## sodium titanium disulfide [P-3m1]
r²SCAN results
volume per atom: 18.1 A^3/atom
observed: NaTiS2 (R-3m): volume 17.87 Å³/atom (diffraction)